Calculated properties

formula  space group  case  method  remark  result  observed
Au<sub>4</sub>PdMg<sub>2</sub>  I4/mmm  -  r²SCAN  -  mean interband ε2 from 800 to 2500 nm 55  -
Y2Te3  C2/c  -  r2SCAN+rVV10  -  hole mass (at 6° from c) 0.31 m_e; hole mass (along b) 0.51 m_e; hole mass (at 6° from the normal to the bc plane) 0.60 m_e  -
MoUSr<sub>2</sub>O<sub>6</sub>  P2<sub>1</sub>/c  -  r2SCAN+U  -  electron density of states mass 5.6 m_e; effective density of conduction states at 300 K 3.3e+20 per cm³; distance to the next conduction band of its spin 0.00 eV; distance to the conduction bottom of the other spin 0.14 eV; hole mass 2.1 m_e; hole density of states mass 3.1 m_e  -
Tm<sub>2</sub>CuS<sub>2</sub>O<sub>14</sub>Te<sub>2</sub>  P-1  -  r2SCAN+U  4f levels left out  energy above hull 0.0 meV/atom; density 5.74 g/cm³; net moment without 4f moments 0.00 μB per formula unit; formation energy with spin-orbit coupling -2.096 eV/atom  -
Cs<sub>9</sub>AsTe<sub>3</sub>  P2/m  -  r2SCAN+rVV10  -  formation energy -0.99 eV/atom  -
SbP  Fm-3m  -  r²SCAN  -  root-mean-square Fermi velocity 8.87 10⁵ m/s; plasma frequency along a 5.69 eV; plasma frequency along b 5.69 eV; plasma frequency along c 5.69 eV  -
LiBeP  P4/nmm  Be vacancy, in the growth that favours it most  r2SCAN with HSE06 band edges  -  formation energy with Fermi level at valence band top (charge +2) 2.26 eV; formation energy with Fermi level at valence band top (charge 0) 1.88 eV; formation energy with Fermi level at valence band top (charge -2) 2.39 eV  -
CoFrO<sub>2</sub>  Cmcm  -  r2SCAN + SOC  -  orbital moments (spins along b, Co) 0.088 μB; orbital moments (spins along c, Co) 0.091 μB  -
Mg<sub>6</sub>ScY<sub>2</sub>  P6/mmm  -  r²SCAN  -  volume 25.3 Å³/atom  -
Bi2TeSe2  R3m  -  r2SCAN+rVV10  -  elastic constant (C11) 81.0 GPa; elastic constant (C12) 22.3 GPa; elastic constant (C13) 18.9 GPa; elastic constant (C33) 34.3 GPa; elastic constant (C44) 18.0 GPa; elastic constant (C14) -9.2 GPa  -
Sn<sub>2</sub>S<sub>3</sub>O<sub>12</sub>  P-1  interstitial hydrogen atom (H<sub>i</sub>), in the growth regime where the defect forms most readily  r2SCAN+rVV10 with HSE06 band edges  further charges may be stable  formation energy with Fermi level at valence band top (charge +1) -1.21 eV; formation energy with Fermi level at valence band top (charge 0) 2.01 eV; formation energy with Fermi level at valence band top (charge -1) 4.12 eV  -
GaHf<sub>2</sub>N  R-3m  -  r²SCAN  -  resistivity times mean free path, ρλ (in the basal plane) 15.06 10⁻¹⁶ Ω m²; resistivity times mean free path, ρλ (along c) 15.87 10⁻¹⁶ Ω m²  -
SiSe  Cmc2<sub>1</sub>  -  r2SCAN with independent particles and HSE06's gap  -  spread of the onset of absorption between polarisations 1.23 eV; electronic permittivity by independent particles 7.74; limiting solar efficiency of a film 30 nm thick 7.57 %; absorption coefficient at 589 nm 4.89 per μm  -
TiGeSi  Cmcm  -  PBEsol+DMFT at 600 K with a fixed double counting  -  magnetic ions' share of the states at the poorer edge of the gap by DMFT, taken as 0 if there is no gap or a wide band sets it 0.00 %  -
HfInCuSeS<sub>2</sub>  Cmcm  -  r²SCAN  -  electron density of states mass 1.3 m_e; effective density of conduction states at 300 K 3.5e+19 per cm³; distance to the next conduction band 0.05 eV; hole mass 0.71 m_e; hole density of states mass 1.4 m_e; effective density of valence states at 300 K 4.3e+19 per cm³  -
SnCo<sub>2</sub>Y<sub>6</sub>  Immm  -  r²SCAN  -  theoretical band gap 0.00 eV  -
Zn<sub>0.5</sub>Ge<sub>0.25</sub>W<sub>0.2</sub>Al<sub>0.05</sub>O<sub>1.68</sub> glass  -  -  r2SCAN+rVV10  a learned potential made the glass  density 5.36 g/cm³  -
SnBa<sub>3</sub>P<sub>3</sub>  P2<sub>1</sub>/c  sulfur-for-phosphorus substitution (SP), crystallographic site 4e, x/a = 0.26, y/b = 0.7, z/c = 0.87  HSE  -  transition level above valence band (+1/-1) 0.94 eV; transition level below conduction band (+1/-1) 0.44 eV  -
tetragonal spinel Mn<sub>2</sub>ZnO<sub>4</sub>  -  -  r2SCAN+U  -  largest altermagnetic splitting 0.29 eV; mean altermagnetic splitting 0.073 eV  -
Pd<sub>3</sub>P<sub>2</sub>Se<sub>6</sub>S<sub>2</sub>  P-3m1  -  r2SCAN+rVV10  -  bulk over shear modulus 1.83; longitudinal sound speed 2.60 km/s; transverse sound speed 1.46 km/s; mean sound speed 1.63 km/s; Debye temperature 166 K; minimum lattice thermal conductivity 0.36 W/(m K)  -
Sn2Si  C2/c  -  r²SCAN  -  magnetic moment 0.00 μB/atom  -
alpha-AgGaO2  R-3m  -  r²SCAN  -  theoretical band gap 1.07 eV  band gap = 2.5 eV (3-layer polytype, powder, diffuse reflectance)
NiPt3B2  C2/m  -  r²SCAN  -  colour CIELAB (L*) 77; colour CIELAB (a*) 3; colour CIELAB (b*) 4; colour CIELAB (C*) 5  -
NpAg<sub>2</sub>CaCl<sub>8</sub>  P2/m  -  r2SCAN+rVV10  -  energy above hull 32 meV/atom; cohesive energy 3.81 eV/atom; density 4.06 g/cm³; formation energy with spin-orbit coupling -1.808 eV/atom  -
MoCu<sub>2</sub>Se<sub>4</sub>  P-42m  2D form, 1L  rev-vdW-DF2  -  cleavage energy 0.29 J/m2  -
PdMoTi<sub>4</sub>  P4/mmm  -  r²SCAN  -  absorption of a small sphere in water (400 to 700 nm) 14 μm²/μm³; absorption of a small sphere in water (700 to 1350 nm) 3.9 μm²/μm³  -
InGeO<sub>3</sub>  P-31m  conduction electrons  r2SCAN + SOC  -  Seebeck coefficient at 900 K (doping 1e+18 per cm³) -466 μV/K; Seebeck coefficient at 900 K (doping 1e+19 per cm³) -272 μV/K; Seebeck coefficient at 900 K (doping 1e+20 per cm³) -107 μV/K  -
ordered In<sub>0.8</sub>Al<sub>0.2</sub>As  Cm  -  GGA-PBEsol  -  volume 27.0 Å³/atom  -
AuCuPtMg  Pmmm  -  r²SCAN  -  permittivity at 633 nm (ε1) -8.4; permittivity at 633 nm (ε2) 20  -
La6N5F  C2/m  -  r²SCAN  -  electrons per atom (filled shells, F 2p) 5.5; band centre from the Fermi level (filled shells, F 2p) -8.09 eV  -
(010) VTiMnSe<sub>2</sub>S<sub>2</sub> surface  Cm  VTiMnSe2S2 termination above VTiMnSe2S2  r²SCAN  -  tensile surface stress averaged over directions 0.3 N/m  -
Ce<sub>2</sub>PoO<sub>6</sub>  P-3m1  -  r2SCAN shifted to the HSE06 gap  -  refractive index at long wavelengths 2.52; electronic permittivity 6.35; refractive index at 589 nm 2.70; birefringence at long wavelengths 0.081; birefringence at 589 nm 0.127; Abbe number 9.3  -